Computed values

Hg1 Te1 (F4̄3m) / MS2 / elastic stiffness coefficient c33 53.3 GPa / elastic stiffness coefficient c44 21.1 GPa / elastic stiffness coefficient c66 21.1 GPa [experimental value: C44 = 20.4 GPa (single crystal, 290 K)]
ScAlO3 perovskite (Pnma) / optB86b-vdW / elastic stiffness coefficient c33 388 GPa / elastic stiffness coefficient c44 119 GPa / elastic stiffness coefficient c66 157 GPa
HfZr2Ru3 (P4/mmm) / PBEsol / elastic stiffness coefficient c33 369.3 GPa / elastic stiffness coefficient c44 73.19 GPa / ħω_p (directional average) 4.672 eV / in-plane Drude plasma frequency 4.781 eV / unscreened plasma frequency along c 4.444 eV / direction-averaged ρλ 17.46 10⁻¹⁶ Ω m²
B1 Be4 (P4/nmm) / revTPSS / elastic stiffness coefficient c33 308 GPa / elastic stiffness coefficient c44 175 GPa / elastic stiffness coefficient c66 108 GPa
cubic Laves phase GdAl₂ / BLYP / elastic stiffness coefficient c33 137 GPa / elastic stiffness coefficient c44 44.0 GPa / elastic stiffness coefficient c66 44.0 GPa [experimental value: C44 = 64.61 GPa (4 K, measured elastic constants)]
Pt1 Se4 Ta1 (P3̄m1), 1/1 superlattice / optB88-vdW / elastic stiffness coefficient c33 42.14 GPa / elastic stiffness coefficient c44 12.66 GPa / polycrystalline Poisson's ratio ν (Hill average) 0.268
Au1 F1 Se1 Sr1 (P4/nmm) / PBEsol / elastic stiffness coefficient c33 73.83 GPa / elastic stiffness coefficient c44 31.25 GPa / polycrystalline Poisson's ratio ν (Hill average) 0.321 / polycrystalline longitudinal elastic wave velocity vl 3.562 km/s / polycrystalline transverse sound velocity 1.830 km/s / elastic Debye temperature θD 226.7 K
YCu4Al2 (I4/mmm) / PBEsol / elastic stiffness coefficient c33 240.2 GPa / elastic stiffness coefficient c44 50.61 GPa / polycrystalline Poisson's ratio ν (Hill average) 0.295 / polycrystalline longitudinal elastic wave velocity vl 5.512 km/s / polycrystalline transverse sound velocity 2.973 km/s / elastic Debye temperature θD 405.1 K
Au3 Cu2 V1 (P4/mmm) / PBEsol (remark: not the ground state; doubtful) / elastic stiffness coefficient c33 199.6 GPa / elastic stiffness coefficient c44 83.73 GPa / ħω_p (directional average) 5.382 eV / in-plane Drude plasma frequency 5.708 eV / unscreened plasma frequency along c 4.661 eV / direction-averaged ρλ 8.731 10⁻¹⁶ Ω m²
Ge1 Mo3 Nb3 Pb1 (R3) / PBEsol / elastic stiffness coefficient c33 322.4 GPa / elastic stiffness coefficient c44 112.4 GPa / polycrystalline Poisson's ratio ν (Hill average) 0.295 / polycrystalline longitudinal elastic wave velocity vl 5.702 km/s / polycrystalline transverse sound velocity 3.076 km/s / elastic Debye temperature θD 400.3 K
Bi2 Mn1 Te4 (R3̄m) / HSEsol / elastic stiffness coefficient c33 34.3 GPa / elastic stiffness coefficient c44 19.8 GPa / elastic stiffness coefficient c66 25.6 GPa
Ga1 Pd1 Zr1 (P6₃/mmc) / r²SCAN / elastic stiffness coefficient c33 152.9 GPa / elastic stiffness coefficient c44 37.25 GPa / polycrystalline Poisson's ratio ν (Hill average) 0.337 / polycrystalline longitudinal elastic wave velocity vl 4.879 km/s / polycrystalline transverse sound velocity 2.420 km/s / elastic Debye temperature θD 314.5 K
defect stannite HgIn₂Te₄ / revPBE / elastic stiffness coefficient c33 25.5 GPa / elastic stiffness coefficient c44 13.0 GPa / elastic stiffness coefficient c66 19.4 GPa [experimental value: C33 = 44.7 GPa (defect stannite, single crystal, 77 K, ultrasonic), C44 = 21.4 GPa (defect stannite, single crystal, ultrasonic pulse superposition), C66 = 24.1 GPa (defect stannite, single crystal, ultrasonic pulse superposition)]
Al4 Sc1 W2 (I4/mmm) / PBEsol / elastic stiffness coefficient c33 365.2 GPa / elastic stiffness coefficient c44 76.45 GPa / polycrystalline Poisson's ratio ν (Hill average) 0.242 / polycrystalline longitudinal elastic wave velocity vl 6.099 km/s / polycrystalline transverse sound velocity 3.559 km/s / elastic Debye temperature θD 463.2 K